Calculated properties

Crystal, Space group, System, Method, Electronic heat capacity coefficient γ [mJ/(mol K²)], experimental value
orthorhombic PtFe₃, "Pmmn, #59", -, PBEsol+DMFT, 40.20, -
Co2AuSn4, R-3m, at 2.5 GPa, PBEsol+DMFT, 10.066, -
tetragonal Al₃Pd₂Co(101) surface, "P4/mmm, #123", 11.1 Å thick layer, PBEsol+DMFT, 8.232, -
CdI2-type PdTe₂, -, "[0001], [11̄00] shear strain component = +1.5%", PBEsol+DMFT, 3.531, "PdTe2 (P-3m1): Sommerfeld coefficient = 6 mJ/(mol K²) (from 0.4 to 3 K, from the normal state's heat capacity, on a single crystal)"